Computed values

Formula, Symmetry, Case, Functional, Remark, Result, expt.
Sr2SnS4, Ama2, -, r²SCAN, -, refractive indices for light polarised (along a) 2.189; refractive indices for light polarised (along b) 2.159; refractive indices for light polarised (along c) 2.236, -
ZnMgBa2As4, No. 119, -, r2SCAN+rVV10, -, nearest neighbours (Mg–As) 2.60 Å; nearest neighbours (Zn–As) 2.60 Å; nearest neighbours (As–As) 2.93 Å; nearest neighbours (Ba–As) 3.34 Å, -
Zn4Mn12CN3, No. 123, -, r²SCAN, -, mean Bader basin volume (Mn) 11.8 Å³; mean Bader basin volume (Zn) 16.7 Å³; mean Bader basin volume (C) 10.3 Å³; mean Bader basin volume (N) 9.7 Å³, -
Fe2Zn, Cmcm, -, r²SCAN, -, states at the Fermi level per eV per atom of its element (Fe 3d) 0.44; states at the Fermi level per eV per atom of its element (Zn 3d) 0.012, -
TaCuCa2O6, No. 11, -, r²SCAN, -, volume 11.9 Å³/atom, -
bixbyite nickelic oxide, -, -, HISS, -, density of states within about 0.4 eV of the Fermi level 0.180 states/eV per atom; spin polarisation near the Fermi level 100 %; largest spin moment on one atom 1.308 μB, -
FeTa3P6O24, No. 146, -, r2SCAN+U and HSE06, signs depend on the cell's orientation, piezoelectric strain coefficient (d11) 0.1 pC/N; piezoelectric strain coefficient (d14) 0.9 pC/N; piezoelectric strain coefficient (d15) 0.7 pC/N; piezoelectric strain coefficient (d22) 0.4 pC/N; piezoelectric strain coefficient (d31) 0.9 pC/N; piezoelectric strain coefficient (d33) -1.9 pC/N, -
Ru2MnV5, No. 139, -, r²SCAN, -, nearest neighbours (V–Mn) 2.54 Å; nearest neighbours (V–V) 2.54 Å; nearest neighbours (V–Ru) 2.58 Å, -
tungsten(IV) selenide (WSe2), No. 187, at 0.5 GPa, rev-vdW-DF2, -, volume 21.0 Å³/atom, WSe2 (P63/mmc) at ambient pressure: volume = 20.26 Å³/atom (diffraction)
Cmcm Pd3S(001) on C2/c MgGeO3(110), -, -, r2SCAN+rVV10, -, shortest distance across 2.20 Å; interface dipole 0.28 eV, -
ZrSe3, P21/m, Se 3d5/2 core level, HSE, -, binding energy from the valence band top 52.98 eV, -
Na2HgSiSe4, I-42m, -, r2SCAN+SOC, -, hole mass (harmonic mean over directions) 0.943 m_e, -
I-42d ZnSnAs2(100) on Fm-3m Ba2MgWO6(100), -, -, r2SCAN+rVV10 with HSE06 band edges, -, valence offset (film less substrate) 3.00 eV; conduction offset (film less substrate) -0.64 eV, -
inverse spinel nickel thioindate(110) slab, No. 74, "terminated by half a layer of In over S, from the bulk band edges", HSE, -, surface ionization energy 5.87 eV, -
rhombohedral tungsten(IV) sulfide, -, +4.5% biaxial strain in the (0001) plane, DFT-LDA, -, "energy relative to the unstrained cell 61.57 meV/atom; mean in-plane stress, positive in tension 12.23 GPa", -
Ni4LaSi, No. 65, -, vdW-DF-cx, -, volume 13.9 Å³/atom, -
PbRbSb, No. 186, -, r2SCAN+rVV10 shifted to the HSE06 gap, -, refractive index at long wavelengths 3.44; electronic permittivity 11.8; refractive index at 589 nm 3.84; birefringence at long wavelengths 0.576; birefringence at 589 nm 1.513; onset of direct absorption at 1 per μm 0.82 eV, -
CuBa2O3, No. 71, -1.6% biaxial strain in the (001) plane, DFT-LDA, -, density of states within about 0.2 eV of the Fermi level 0.120 states/eV per atom, -
WPaLi2O6, No. 2, -, r²SCAN, -, net magnetic moment 0.10 μB/atom, -
Al4Fe5Nb, No. 123, -, r²SCAN, -, mean Bader charge (Nb) 0.87 e; mean Bader charge (Fe) -1.34 e; mean Bader charge (Al) 1.45 e, -
Y2N, R-3m, -, r2SCAN+rVV10, -, unscreened plasma energy of free electrons 2.39 eV; least unscreened plasma energy over polarisations 0.41 eV; lowest plasmon 11.77 eV; sunlight absorbed by an opaque piece 56 %; daylight through a 10 nm film 51 %; width of hyperbolic range 0.00 eV, -
neodymium copper oxide (Nd2CuO4), No. 64, -, r²SCAN, -, bulk modulus 146 GPa, -
Sc0.75Zr0.25Au3, Pmmn, random alloy, r²SCAN, -, mixing energy -2.1 meV/atom; interaction parameter -0.044 eV per shared site; density 14.91 g/cm³; volume above Vegard's law 0.0 %, -
Zn6AuCo, No. 123, -, r²SCAN, -, states at the Fermi level per eV per atom of its element (Co 3d) 0.71; states at the Fermi level per eV per atom of its element (Au 5d) 0.033; states at the Fermi level per eV per atom of its element (Zn 3d) 0.004, -